SG4 predicts that orthorhombic ruthenium diboride (No. 59) has an atomic volume of 9 Å3/atom. As measured, RuB2 (Pmmn) has a volume of 8.97 Å³/atom (diffraction).